## L21 AlNi2Ta
r2SCAN results
density: 10.34 g/cm3
average nearest-neighbor distance: 2.570 Å
unit cell dimension a: 5.935 Å
average of the 8 shortest interatomic distances from the Ni site: 2.570 Å
measured: a = 5.96 Å

## amorphous Fe73Nb14Ta13
r2SCAN results
remark: a learned potential made the glass; some cells are partly ordered
density: 9.50 g/cm3

## a-Si–La–Sr–O (23.5 at.% Si, 10.3 at.% La, 1.8 at.% Sr and 64.3 at.% O)
r²SCAN+rVV10 results
remark: a learned potential made the glass
density: 3.847 g/cm3
Young's modulus of elasticity: 73.167 GPa
⟨CN_cation⟩: 5.029
average nearest-neighbor bond length: 2.052 Å
per-atom formation energy: -3.247 eV per atom

## amorphous FeHfB alloy (atomic ratio Fe:Hf:B = 75:10:15)
r2SCAN results
remark: a learned potential made the glass
density: 8.601 g/cm3
per-atom formation energy: 0.018 eV per atom

## a-Zr–Si–Ti–O (11.7 at.% Zr, 11 at.% Si, 10.7 at.% Ti and 66.7 at.% O)
r²SCAN+rVV10 results
remark: a learned potential made the glass
density: 3.864 g/cm3
Young's modulus of elasticity: 100.647 GPa
⟨CN_cation⟩: 5.210
average nearest-neighbor bond length: 1.931 Å
per-atom formation energy: -3.279 eV per atom

## indium metal [Cmcm, orthorhombic], no spin
r2SCAN results
density: 7.10 g/cm3
energy of cohesion: 2.41 eV per atom
electronic density of states at the Fermi level N(EF): 0.397 per eV per atom
measured: In (distorted fcc, I4/mmm): density 7.3 g/cm³; In (tetragonal, I4/mmm): cohesive energy 2.52 eV per atom

## Si3B4 [Cmcm]
r2SCAN results
density: 2.54 g/cm3
energy above the lowest-energy combination of other phases: 266 meV per atom
energy of cohesion: 5.31 eV per atom
electronic density of states at the Fermi level N(EF): 0.17 per eV per atom

## a-In–Sn–O (23.5 at.% In, 13.8 at.% Sn and 62.8 at.% O)
r²SCAN+rVV10 results
remark: a learned potential made the glass
density: 6.77 g/cm3

## Al2BaGa2O8Sr [P-3, trigonal]
r2SCAN results
density: 4.611 g/cm3
average nearest-neighbor distance: 1.909 Å
unit cell dimension a: 5.324 Å
lattice constant c: 8.016 Å
average distance from Al to its 4 nearest neighbors: 1.758 Å
average distance from Ga to its 4 nearest neighbors: 1.840 Å

## FeGaMn4 [Cm, monoclinic]
r2SCAN results
density: 6.97 g/cm3
energy above the lowest-energy combination of other phases: 57 meV per atom
energy of cohesion: 3.46 eV per atom
electronic density of states at the Fermi level N(EF): 0.46 per eV per atom

## Cr8Mn3NiS16 [R3m, rhombohedral]
r2SCAN results
density: 3.77 g/cm3

## SrHf(BO3)2 [R-3]
r²SCAN+rVV10 results
density: 5.31 g/cm3
energy above the lowest-energy combination of other phases: 2 meV per atom
energy of cohesion: 7.07 eV per atom

## amorphous CoZr alloy (atomic ratio Co:Zr = 83:17)
r2SCAN results
remark: a learned potential made the glass
density: 8.392 g/cm3
per-atom formation energy: -0.019 eV per atom

## amorphous Al76B24 oxide
r²SCAN+rVV10 results
remark: a learned potential made the glass
density: 2.896 g/cm3
Young's modulus of elasticity: 134.849 GPa
⟨CN_cation⟩: 4.238
average nearest-neighbor bond length: 1.735 Å
per-atom formation energy: -3.036 eV per atom

## a-La–Ge–Hf–O (21.4 at.% La, 8.9 at.% Ge, 6.6 at.% Hf and 63.1 at.% O)
r²SCAN+rVV10 results
remark: a learned potential made the glass
density: 6.438 g/cm3
Young's modulus of elasticity: 87.567 GPa
⟨CN_cation⟩: 6.251
average nearest-neighbor bond length: 2.317 Å
per-atom formation energy: -3.292 eV per atom

## calcium monoaluminate [R3m, rhombohedral]
r2SCAN results
density: 1.97 g/cm3
energy above the lowest-energy combination of other phases: 164 meV per atom
energy of cohesion: 6.11 eV per atom
measured: CaAl2O4 (monoclinic, P21/c): density 2.98 g/cm³ (298 K)